compound & symmetry & system & functional & remark & result & experiment \\
\hline
Re2WZrN6 & Amm2 & temperature: 300 & Boltzmann equation in r2SCAN & - & average phonon linewidth-to-frequency ratio at 300 K from the Boltzmann transport equation with r2SCAN 0.27 %; proportion of κ_L due to wave-like phonon tunnelling at 300 K (Boltzmann equation, r2SCAN) 0.26 % & - \\
YAsO4 & I41/amd & - & r2SCAN meta-GGA & without LO-TO splitting & highest optical phonon frequency at Γ 679 cm-1 & highest zone-centre phonon 888 cm⁻¹ (powder, Raman) \\
PtGe2Te2Se2 & C2/m & - & r2SCAN+rVV10 & - & shortest Ge–Se bond length 2.46 Å; shortest Pt–Ge bond length 2.50 Å; shortest Pt–Te bond length 2.66 Å & - \\
GaZnCuS3 & I-42d & elements: metals & r2SCAN+rVV10 & - & minimum anti-site pair energy 0.30 eV & - \\
Cs2CuNbSe4 & Fddd & on the r2SCAN+rVV10 structure & r2SCANh & - & computed band gap E_g 2.5 eV & - \\
Ta4SrS8 & C2/m & - & r2SCAN meta-GGA & - & computed direct band gap 0.07 eV; computed band gap with SOC 0.08 eV & - \\
Li4MgIn2GeTe4S4 & P-42m & - & r2SCAN meta-GGA & - & K_0 34 GPa & - \\
HfZrPt6 & P4/mmm & - & r2SCAN meta-GGA & - & Zr quadrupolar coupling magnitude 1.19 MHz; highest nuclear quadrupole resonance frequency of zirconium 0.357 MHz & - \\
GaAu2AgSc4 & R-3m & - & r2SCAN meta-GGA & - & Im ε_inter at ħω = 0.5 eV 39; Im ε_inter at ħω = 0.75 eV 11; Im ε_inter at ħω = 1 eV 9.5; Im ε_inter at ħω = 1.25 eV 9.3; Im ε_inter at ħω = 1.5 eV 8.1; Im ε_inter at ħω = 2 eV 11 & - \\
TaMnNi2 & P4/mmm & - & r2SCAN meta-GGA & - & Ta 5d orbital occupancy per atom 4.2; DOS-weighted average of E − E_F over occupied Ta 5d states -3.28 eV; Mn 3d orbital occupancy per atom 5.8; DOS-weighted average of E − E_F over occupied Mn 3d states -2.44 eV; Ni 3d orbital occupancy per atom 8.8; DOS-weighted average of E − E_F over occupied Ni 3d states -2.53 eV & - \\
CrLi2S3 & C2/c & - & HSE06 hybrid DFT & - & computed bandgap E_g for a single spin orientation 3.43 eV & - \\
PdFe2P & Cmcm & - & r2SCAN meta-GGA & - & iron 3d density of states at the Fermi energy per eV per iron atom 0.45; palladium 4d density of states at the Fermi energy per eV per palladium atom 0.15; phosphorus 3p density of states at the Fermi energy per eV per phosphorus atom 0.10 & - \\
monoclinic Ga2O3 & - & vacancy-Ti pair (VO–TiGa) & HSE06 hybrid DFT & - & pair binding energy for Ti_Ga (q = +1) + V_O (q = +2) ⇌ (Ti_Ga-V_O) (q = +3) (positive if bound) -0.73 eV; pair binding energy for Ti_Ga (q = +1) + V_O (q = 0) ⇌ (Ti_Ga-V_O) (q = +1) (positive if bound) -0.38 eV; pair binding energy for Ti_Ga (q = 0) + V_O (q = 0) ⇌ (Ti_Ga-V_O) (q = 0) (positive if bound) -0.18 eV & - \\
AlGd2SiI2 & P3m1 & - & r2SCAN+rVV10 & - & computed band gap E_g 0.0 eV & - \\
ordered In0.8Ga0.2As0.2P0.8 & Imm2 & - & DFT (PBEsol) & - & K_0 67 GPa & - \\
Sn3AgCa & Cmmm & - & r2SCAN meta-GGA & - & calcium 3d density of states at the Fermi energy per eV per calcium atom 0.28; silver 4d density of states at the Fermi energy per eV per silver atom 0.054; tin 5s density of states at the Fermi energy per eV per tin atom 0.063; tin 5p density of states at the Fermi energy per eV per tin atom 0.29 & - \\
AgLa5 & P4/mmm & - & r2SCAN meta-GGA & - & wavelength at the reflectance minimum 600 nm; dip reflectivity R_dip 61 % & - \\
CuPt6W & P4/mmm & - & r2SCAN meta-GGA & - & Im ε_inter at ħω = 3 eV 19; Im ε_inter at ħω = 5 eV 6.6 & - \\
F-43m BeTe(110) on P213 FeSi(110) & - & - & r2SCAN+rVV10 with HSE06 band edges & - & VBO (film relative to the substrate) 0.24 eV; CBO (film relative to the substrate) 1.17 eV & - \\
GeAsSe & Pnna & I at the Se position (ISe), in the growth limit that most favours this defect & r2SCAN+rVV10 with HSE06 band edges & further charges may be stable & formation energy (charge +1, Fermi level at VBM) 0.45 eV; formation energy (charge 0, Fermi level at VBM) 2.06 eV; formation energy (charge -1, Fermi level at VBM) 3.53 eV & - \\
OsRa3O7 & P4/mbm & - & r2SCAN meta-GGA & - & density-of-states mass of conduction electrons 1.7 mₑ; effective density of states for electrons at T = 300 K 5.5e+19 per cm³; gap to the next-higher conduction band 0.07 eV; hole effective mass m_p* 1.4 mₑ; hole DOS mass m_dh 5.2 mₑ; valence-band effective DOS at 300 K 3e+20 per cm³ & - \\
VZrTe4 & Pc & - & r2SCAN+rVV10 & - & calculated density 6.35 g cm⁻³; ΔE vs. competing phases 31 meV atom⁻¹; cohesive energy (E_coh) 4.26 eV/atom; density of states at the Fermi energy 0.09 per eV per atom & - \\
monolayer WSe2 on Mg(10-10) & - & - & r2SCAN+rVV10 with HSE06 band edges & this method failed a lab check: a barrier's change between two contacts, against spectra & n-type Schottky barrier height 0.513 eV; p-type Schottky barrier height 1.24 eV & - \\
UCeLi2F8 & I-4 & - & HSE06 hybrid DFT & - & computed band gap E_g 2.6 eV & - \\
Sr2TeH2 & I4/mmm & (100) surface, 12.3 Å film & HSE06 hybrid DFT & - & surface ionization energy 2.7 eV & - \\
ZnAg2SrF6 & P21/c & - & HSE06 hybrid DFT & - & computed direct band gap 4.00 eV; computed band gap with SOC 3.83 eV & - \\
chalcopyrite AlCuTe2 & - & uniaxially strained by -2.25% along [001], zero transverse strain & HSE06 hybrid DFT & - & computed smallest direct gap 2.248 eV; m_h* (harmonic average over directions) 0.314 mₑ & unstrained AlCuTe2 (I-42d): band gap 2.06 eV \\
HgPb2BaF8 & Pmmm & - & r2SCAN meta-GGA & - & V_zz at the Ba nucleus -2.98 ×10²¹ V/m²; Ba-site field-gradient asymmetry parameter 0.64; Ba quadrupolar coupling magnitude 17.0 MHz; highest nuclear quadrupole resonance frequency of barium 9.05 MHz; V_zz at the Pb nucleus -3.59 ×10²¹ V/m² & - \\
Sc2RhIrAl4 & Amm2 & - & r2SCAN meta-GGA & - & R(450 nm) 45 %; R(550 nm) 51 %; R(633 nm) 57 %; R(650 nm) 57 % & - \\
C17H22B10 & P-1 & - & DD-RSH-CAM & - & computed band gap E_g 3.8 eV & - \\
ordered Hf0.875Ti0.125O2 & P1 & - & r2SCAN meta-GGA & - & V_zz at the Ti nucleus 3.83 ×10²¹ V/m²; Ti-site field-gradient asymmetry parameter 0.84; Ti quadrupolar coupling magnitude 22.8 MHz; highest nuclear quadrupole resonance frequency of titanium 4.52 MHz & - \\
Al2NP & Cm & - & TM & - & volume per atom 15 A^3/atom & - \\